Computed values

scandium iodide in No. 148, p-type carriers | HSE06 with spin–orbit coupling | peak thermoelectric power factor per relaxation time at 300 K: 7.9 ×10¹⁰ W/(m K² s) | peak thermoelectric power factor per relaxation time at 600 K: 20 ×10¹⁰ W/(m K² s) | peak thermoelectric power factor per relaxation time at 900 K: 29 ×10¹⁰ W/(m K² s)
Cu2NiY6 in No. 71 | DFT (r2SCAN) | ρ × λ (worst axis): 44.1 ×10⁻¹⁶ Ω m² | charge-current spin polarization P_j: -1 %
chalcopyrite MgSnAs2 in I-42d | HSE06 with spin–orbit coupling | Seebeck tensor component S_aa at 900 K without doping: -477 μV/K | thermopower S (undoped, c direction, 900 K): -458 μV/K
SnInRh4Ba2 in No. 164 | DFT (r2SCAN) (remark: metallic, and in good metals electrons carry most of the heat) | bulk-to-shear modulus ratio: 2.71 | v_l: 3.75 km/s | transverse speed of sound: 1.87 km/s | average elastic wave velocity v_m: 2.09 km/s | Debye temperature (Θ_D): 212 K | minimum lattice thermal conductivity κ_min: 0.48 W/(m·K)
GaCuBaP2 in No. 119 | DFT (r2SCAN) | V/N: 20 Å3/atom
Ir(111) on Cu2O(111) (cuprite structure) | r2SCAN+rVV10 (remark: this method failed a lab check: a work of adhesion's change between two substrates) | separation work: 2.27 J m-2 | min(W_sep, 2γ_metal): 2.27 J m-2 | contact angle (CA): 103 deg
Mg3Na4H10 in No. 139 | DFT (r2SCAN) | bulk-to-shear modulus ratio: 1.27 | v_l: 7.11 km/s | transverse speed of sound: 4.41 km/s | average elastic wave velocity v_m: 4.86 km/s | Debye temperature (Θ_D): 639 K | minimum lattice thermal conductivity κ_min: 1.7 W/(m·K)
ScIn3AlN5 in R3m, +3% uniaxial strain along [1-100], other dimensions held | DFT (r2SCAN) | E_strain: 9.433 meV atom⁻¹ | uniaxial normal stress (compression negative): 6.883 GPa
FeCoF6 in No. 2 | r2SCAN+U | principal EFG component V_zz at the Co site: 23.3 ×10²¹ V/m² | Co quadrupolar asymmetry parameter η_Q: 0.08 | Co quadrupolar coupling constant C_Q (absolute value): 236 MHz | highest-frequency Co NQR line: 50.6 MHz | principal EFG component V_zz at the Fe site: -1.68 ×10²¹ V/m² | Fe quadrupolar asymmetry parameter η_Q: 0.26
GaCdAgSe3 in No. 9 | hybrid DFT (HSE06) | E_form: -0.6 eV per atom
BaCuAs in P63/mmc | r2SCAN+rVV10 | electronic density of states at the Fermi level N(E_F): 0.066 per eV per atom
SrLaSbTe in R3m | r2SCAN+rVV10 | bulk-to-shear modulus ratio: 1.63 | v_l: 3.82 km/s | transverse speed of sound: 2.22 km/s | average elastic wave velocity v_m: 2.47 km/s | Debye temperature (Θ_D): 222 K | minimum lattice thermal conductivity κ_min: 0.42 W/(m·K)
indium in No. 64 | r2SCAN+rVV10 | bulk modulus B_0: 43 GPa [lab value: In (I4/mmm): bulk modulus 42 GPa]
Ca3Sb2Te2S4 in No. 166 | r2SCAN+rVV10 | VB1–VB2 splitting: 0.35 eV
ZnH2SBr2 in No. 36 | r2SCAN+rVV10 | electron effective mass along c: 0.36 m_e | effective electron mass in the b direction: 0.94 m_e | electron effective mass along a: 0.96 m_e
PaScAgS4 in No. 74 | DFT (r2SCAN) | hull distance: 37 meV atom⁻¹ | atomization energy per atom: 5.22 eV per atom | crystal density: 5.04 g cm⁻³ | formation energy with SOC: -1.629 eV per atom
In2TeS4 in No. 87 | r2SCAN+rVV10 | elastic stiffness C16: -2.6 GPa
CoSiBP glass (atomic ratio Co:Si:B:P = 70:13:12:5) | DFT (r2SCAN) (remark: a learned potential made the glass) | harmonic phonon specific heat at 500 K: 0.495 J/g·K | harmonic phonon specific heat at 600 K: 0.503 J/g·K
AgS2 in No. 205 | PET-OMAD-S (machine-learned potential) | VRH shear modulus G: 14.28 GPa | Young's modulus E in the Hill approximation: 40.01 GPa | elastic stiffness coefficient c11: 82.90 GPa | elastic stiffness coefficient c12: 60.07 GPa | elastic stiffness coefficient c44: 16.58 GPa | Voigt-Reuss-Hill Poisson ratio ν_VRH: 0.402
half-Heusler SnRhTa, conduction-band electrons | HSE06 with spin–orbit coupling | thermopower at 900 K for a doping level of 1e+18 cm⁻³: -638 μV/K | thermopower at 900 K for a doping level of 1e+19 cm⁻³: -441 μV/K | thermopower at 900 K for a doping level of 1e+20 cm⁻³: -253 μV/K | thermopower at 900 K for a doping level of 1e+21 cm⁻³: -124 μV/K
β-copper(I) tetraiodomercurate(II), +3% uniaxial strain along [001] | TM | V/N: 32 Å3/atom [lab value: unstrained Cu2HgI4 (I-42m): volume 32.45 Å³/atom (diffraction)]
ThCsS2F in No. 11 | r2SCAN with spin–orbit coupling | valence-band spin splitting: 0.00 meV | linear-in-k valence-band spin-splitting parameter: 0.00 eV Å | SOC-induced conduction-band spin splitting: 0.00 meV | linear spin-splitting coefficient of the conduction band: 0.00 eV Å
PdIr3Fe4 in No. 47 | DFT (r2SCAN) | electronic density of states at the Fermi level N(E_F): 0.46 per eV per atom
GaNaGeS4 in No. 82 | hybrid DFT (HSE06) | calculated band gap E_g: 4.0 eV
Al5Zn3La2 in No. 115 | DFT (r2SCAN) | interband part of Im ε(ω) at a photon energy of 3 eV: 18 | interband part of Im ε(ω) at a photon energy of 5 eV: 6.9
orthorhombic silicon disulfide, -1.5% uniaxial strain along [100] | r2SCAN+D3(BJ) | V/N: 24 Å3/atom [lab value: unstrained SiS2 (Ibam): volume 24.65 Å³/atom (diffraction)]
CuBr(110) (F-43m) on top of BaSnO3(110) (Pm-3m) | r2SCAN+rVV10 with HSE06 band edges | VBO (CuBr − BaSnO3): 2.14 eV | CBO (CuBr − BaSnO3): 1.75 eV
RuZnSr2O6 in No. 12, (0 0 1) facet, terminated by a half-occupied layer of Zn, with O beneath | DFT (r2SCAN) | isotropic surface stress f (tensile positive): -0.7 N/m
LaPSe4 in No. 142 | hybrid DFT (HSE06) | calculated smallest direct band-gap energy E_g,dir: 2.56 eV | crystal density: 4.65 g cm⁻³ | E_hull (compound itself excluded from the hull): -64 meV atom⁻¹
Mg3TeO6 in R3, interstitial Mg | r2SCAN with HSE06 band edges (remark: further charges may be stable) | zero-phonon line for hole capture in charge state 0: 3.77 eV | structural relaxation energy after a defect of charge 0 captures a hole: 1.17 eV | average vibrational quantum for hole capture by a center of charge 0: 68 meV | lower bound to the Huang-Rhys S factor for hole capture at a centre in charge state 0: 17.3 | classical hole capture barrier from the configuration coordinate diagram (initial charge 0): 1.44 eV | emission peak energy for radiative hole capture in charge state 0: 2.60 eV
AmLaCl4 in No. 15 | r2SCAN+rVV10 | magnitude of the Am spin magnetic moment with spin-orbit coupling: 6.42 μ_B
Al3Pt2Nb in No. 123 | hybrid DFT (HSE06) | calculated band gap E_g: 0.0 eV